compound	symmetry	functional	result	experiment
hafnium rhodium silicide (HfRhSi)	P6̄2m	a learned potential, harmonic, on a structure that the potential relaxed and DFT didn't	ratio of the lowest phonon gap's upper edge to its lower (1 if there is no gap) by a learned potential 1.07; zero-point energy by a learned potential 38.4 meV per atom; vibrational entropy at 298 K by a learned potential 90.9 J/(mol K)	-
rocksalt LaP	Fm3̄m	PET-OMAD-S (machine-learned potential)	mean linear thermal expansion coefficient at 300 K 16.45 10⁻⁶/K; mean Grüneisen parameter at 300 K 2.294; heat capacity at constant pressure at 300 K 49.54 J/(mol K); entropy at 298.15 K 76.96 J/(mol K)	heat capacity 44.36 J/(mol K) (single crystal, 300 K, relaxation calorimetry)